compound	symmetry	method	result	expt.
TaFe2Pd	P4/mmm	r²SCAN	V$_{zz}$ at the Pd nucleus -3.10 ×10²¹ V/m²; η of the EFG at Pd 0.00; magnitude of e²qQ/h at the Pd site 49.5 MHz; highest zero-field quadrupole resonance frequency of the Pd nuclei 14.9 MHz	-
orthorhombic Cl$_4$HTl$_3$	Pmn2$_1$	r2SCAN+rVV10	V$_{zz}$ at the H nucleus 0.61 ×10²¹ V/m²; η of the EFG at H 0.00; magnitude of e²qQ/h at the H site 0.042 MHz; highest zero-field quadrupole resonance frequency of the H nuclei 0.032 MHz	-
trigonal In$_2$O$_9$Ra$_3$U	P$\bar{3}$m1	r²SCAN	V$_{zz}$ at the In nucleus 1.65 ×10²¹ V/m²; η of the EFG at In 0.00; magnitude of e²qQ/h at the In site 30.9 MHz; highest zero-field quadrupole resonance frequency of the In nuclei 5.14 MHz; V$_{zz}$ at the U nucleus 3.47 ×10²¹ V/m²; η of the EFG at U 0.00	-
orthorhombic lanthanum niobate (LaNbO$_4$)	Cmc2$_1$	r²SCAN	V$_{zz}$ at the La nucleus 20.2 ×10²¹ V/m²; η of the EFG at La 0.06; magnitude of e²qQ/h at the La site 100 MHz; highest zero-field quadrupole resonance frequency of the La nuclei 21.5 MHz; V$_{zz}$ at the Nb nucleus -5.74 ×10²¹ V/m²; η of the EFG at Nb 0.51	LaNbO4 (C2/c): field gradient asymmetry = 0.44 (for La, by nuclear magnetic resonance, on a powder), quadrupole coupling = 36 MHz (for La, for ¹³⁹La, by nuclear magnetic resonance, on a powder)
rhombohedral rubidium uranyl nitrate (RbUO$_2$(NO$_3$)$_3$)	R$\bar{3}$c	r²SCAN	V$_{zz}$ at the N nucleus 0.73 ×10²¹ V/m²; η of the EFG at N 0.03; magnitude of e²qQ/h at the N site 0.362 MHz; highest zero-field quadrupole resonance frequency of the N nuclei 0.275 MHz	-
tetragonal B$_2$CrW	I$\bar{4}$m2	r²SCAN	V$_{zz}$ at the W nucleus -2.07 ×10²¹ V/m²; η of the EFG at W 0.07; V$_{zz}$ at the Cr nucleus -2.44 ×10²¹ V/m²; η of the EFG at Cr 0.54; magnitude of e²qQ/h at the Cr site 8.84 MHz; highest zero-field quadrupole resonance frequency of the Cr nuclei 4.63 MHz	-
monoclinic C$_{18}$H$_{15}$Br$_2$NO$_2$	Pc	r2SCAN+rVV10	V$_{zz}$ at the N nucleus -7.09 ×10²¹ V/m²; η of the EFG at N 0.43; magnitude of e²qQ/h at the N site 3.50 MHz; highest zero-field quadrupole resonance frequency of the N nuclei 3.00 MHz	-
tetragonal AuIr$_3$La$_2$Sn$_4$	P$\bar{4}$m2	r²SCAN	V$_{zz}$ at the La nucleus 6.16 ×10²¹ V/m²; η of the EFG at La 0.49; magnitude of e²qQ/h at the La site 30.7 MHz; highest zero-field quadrupole resonance frequency of the La nuclei 6.41 MHz	-
YInSn	Cmcm	r²SCAN	V$_{zz}$ at the Y nucleus 1.23 ×10²¹ V/m²; η of the EFG at Y 0.18; V$_{zz}$ at the In nucleus -1.31 ×10²¹ V/m²; η of the EFG at In 0.05; magnitude of e²qQ/h at the In site 24.5 MHz; highest zero-field quadrupole resonance frequency of the In nuclei 4.08 MHz	-
Zr3Pt12Al	P4/mmm	r²SCAN	V$_{zz}$ at the Al nucleus -0.10 ×10²¹ V/m²; η of the EFG at Al 0.00; magnitude of e²qQ/h at the Al site 0.371 MHz; highest zero-field quadrupole resonance frequency of the Al nuclei 0.111 MHz	-
Sr2LaIrO6	R-3	r²SCAN	V$_{zz}$ at the Sr nucleus 4.66 ×10²¹ V/m²; η of the EFG at Sr 0.00; magnitude of e²qQ/h at the Sr site 34.4 MHz; highest zero-field quadrupole resonance frequency of the Sr nuclei 5.73 MHz; V$_{zz}$ at the La nucleus 12.0 ×10²¹ V/m²; η of the EFG at La 0.00	-
monoclinic As$_3$C$_3$Ti$_4$V$_2$	C2/c	r²SCAN	V$_{zz}$ at the V nucleus 1.42 ×10²¹ V/m²; η of the EFG at V 0.76; magnitude of e²qQ/h at the V site 1.78 MHz; highest zero-field quadrupole resonance frequency of the V nuclei 0.358 MHz	-
monoclinic MoO$_{15}$P$_5$	P2$_1$/m	r2SCAN+U+rVV10	V$_{zz}$ at the Mo nucleus 10.4 ×10²¹ V/m²; η of the EFG at Mo 1; magnitude of e²qQ/h at the Mo site 5.53 MHz; highest zero-field quadrupole resonance frequency of the Mo nuclei 1.47 MHz	-
orthorhombic Bi$_3$Cl$_4$GdO$_4$	Pmm2	r2SCAN+rVV10	V$_{zz}$ at the Gd nucleus 9.19 ×10²¹ V/m²; η of the EFG at Gd 0.37; magnitude of e²qQ/h at the Gd site 282 MHz; highest zero-field quadrupole resonance frequency of the Gd nuclei 144 MHz	-
Mg3HfCo8	R3m	r²SCAN	V$_{zz}$ at the Hf nucleus -2.51 ×10²¹ V/m²; η of the EFG at Hf 0.00; magnitude of e²qQ/h at the Hf site 205 MHz; highest zero-field quadrupole resonance frequency of the Hf nuclei 43.8 MHz	-
rhombohedral H$_2$TeTl$_2$	R$\bar{3}$m	r2SCAN+rVV10	V$_{zz}$ at the Te nucleus -10.9 ×10²¹ V/m²; η of the EFG at Te 0.00	-
Ca2Pt4Ga3Si	P-4m2	r²SCAN	V$_{zz}$ at the Ca nucleus 1.18 ×10²¹ V/m²; η of the EFG at Ca 0.13; magnitude of e²qQ/h at the Ca site 1.17 MHz; highest zero-field quadrupole resonance frequency of the Ca nuclei 0.249 MHz; V$_{zz}$ at the Si nucleus -1.74 ×10²¹ V/m²; η of the EFG at Si 0.00	-
LaGaSe2	P21/m	r2SCAN+rVV10	V$_{zz}$ at the La nucleus 1.89 ×10²¹ V/m²; η of the EFG at La 0.24; magnitude of e²qQ/h at the La site 9.42 MHz; highest zero-field quadrupole resonance frequency of the La nuclei 2.01 MHz; V$_{zz}$ at the Ga nucleus -7.63 ×10²¹ V/m²; η of the EFG at Ga 0.33	-
Pb5ZnGa6S15	Ama2	r²SCAN	V$_{zz}$ at the Zn nucleus 1.63 ×10²¹ V/m²; η of the EFG at Zn 0.14; magnitude of e²qQ/h at the Zn site 4.80 MHz; highest zero-field quadrupole resonance frequency of the Zn nuclei 1.44 MHz	-
tetragonal B$_2$Ni$_8$PtSi$_4$	I$\bar{4}$2m	r²SCAN	V$_{zz}$ at the Ni nucleus -2.08 ×10²¹ V/m²; η of the EFG at Ni 0.72; magnitude of e²qQ/h at the Ni site 8.15 MHz; highest zero-field quadrupole resonance frequency of the Ni nuclei 4.41 MHz; V$_{zz}$ at the Si nucleus 3.79 ×10²¹ V/m²	-
orthorhombic Ba$_4$OSbTe	Cmcm	r2SCAN+rVV10	V$_{zz}$ at the Sb nucleus 4.34 ×10²¹ V/m²; η of the EFG at Sb 0.77; magnitude of e²qQ/h at the Sb site 57.0 MHz; highest zero-field quadrupole resonance frequency of the Sb nuclei 15.6 MHz; V$_{zz}$ at the O nucleus 3.20 ×10²¹ V/m²; η of the EFG at O 0.11	-
tetragonal Cu$_2$IrZn	I$\bar{4}$m2	r²SCAN	V$_{zz}$ at the Zn nucleus -2.19 ×10²¹ V/m²; η of the EFG at Zn 0.00; magnitude of e²qQ/h at the Zn site 6.47 MHz; highest zero-field quadrupole resonance frequency of the Zn nuclei 1.94 MHz	-
orthorhombic BrFOPb$_2$	Cmme	r²SCAN	V$_{zz}$ at the Br nucleus -2.25 ×10²¹ V/m²; η of the EFG at Br 0.54; magnitude of e²qQ/h at the Br site 16.8 MHz; highest zero-field quadrupole resonance frequency of the Br nuclei 8.77 MHz; V$_{zz}$ at the F nucleus -1.28 ×10²¹ V/m²; η of the EFG at F 0.28	-
La3Pt6Ga2	Im-3m	r²SCAN	V$_{zz}$ at the La nucleus 17.1 ×10²¹ V/m²; η of the EFG at La 0.00; magnitude of e²qQ/h at the La site 85.0 MHz; highest zero-field quadrupole resonance frequency of the La nuclei 18.2 MHz; V$_{zz}$ at the Ga nucleus 8.12 ×10²¹ V/m²; η of the EFG at Ga 0.00	-
Rb2FeCrSe4	Fddd	r2SCAN+rVV10	V$_{zz}$ at the Cr nucleus 3.24 ×10²¹ V/m²; η of the EFG at Cr 0.26; magnitude of e²qQ/h at the Cr site 11.8 MHz; highest zero-field quadrupole resonance frequency of the Cr nuclei 5.94 MHz; V$_{zz}$ at the Se nucleus -6.36 ×10²¹ V/m²; η of the EFG at Se 0.77	-
rhombohedral CGaTa$_2$	R3m	r²SCAN	V$_{zz}$ at the Ga nucleus -13.0 ×10²¹ V/m²; η of the EFG at Ga 0.00; magnitude of e²qQ/h at the Ga site 53.6 MHz; highest zero-field quadrupole resonance frequency of the Ga nuclei 26.8 MHz; V$_{zz}$ at the C nucleus 0.20 ×10²¹ V/m²; η of the EFG at C 0.00	-
monoclinic AgCl$_6$K$_2$V	C2/m	r2SCAN+U+rVV10	V$_{zz}$ at the V nucleus -6.47 ×10²¹ V/m²; η of the EFG at V 0.74; magnitude of e²qQ/h at the V site 8.13 MHz; highest zero-field quadrupole resonance frequency of the V nuclei 1.64 MHz	-
tetragonal AlGa$_{12}$Mg$_3$	P4/mmm	r²SCAN	V$_{zz}$ at the Al nucleus -0.01 ×10²¹ V/m²	-
trigonal O$_8$P$_2$PdSr	P$\bar{3}$	r²SCAN	V$_{zz}$ at the Sr nucleus 3.65 ×10²¹ V/m²; η of the EFG at Sr 0.00; magnitude of e²qQ/h at the Sr site 26.9 MHz; highest zero-field quadrupole resonance frequency of the Sr nuclei 4.49 MHz; V$_{zz}$ at the P nucleus -2.24 ×10²¹ V/m²; η of the EFG at P 0.00	-
monoclinic C$_{13}$H$_{14}$MnNO$_3$	C2	r2SCAN+rVV10	V$_{zz}$ at the N nucleus -9.01 ×10²¹ V/m²; η of the EFG at N 0.08; magnitude of e²qQ/h at the N site 4.45 MHz; highest zero-field quadrupole resonance frequency of the N nuclei 3.43 MHz; V$_{zz}$ at the Mn nucleus 6.55 ×10²¹ V/m²; η of the EFG at Mn 0.25	-
orthorhombic Au$_3$SiY$_2$	Pmm2	r²SCAN	V$_{zz}$ at the Si nucleus 3.07 ×10²¹ V/m²; η of the EFG at Si 0.31	-
LaCdSbO	P4/nmm	r²SCAN	V$_{zz}$ at the La nucleus 14.7 ×10²¹ V/m²; η of the EFG at La 0.00; magnitude of e²qQ/h at the La site 73.2 MHz; highest zero-field quadrupole resonance frequency of the La nuclei 15.7 MHz; V$_{zz}$ at the Cd nucleus -2.40 ×10²¹ V/m²; η of the EFG at Cd 0.00	-